L21 SnPd2Y by DFT-r2SCAN → cell volume per atom 19.2 Å^3/atom [measured: volume 18.96 Å³/atom (diffraction)]
orthorhombic GaAuSiO5 (Pmma, orthorhombic) by r2SCAN+rVV10 → cell volume per atom 12.3 Å^3/atom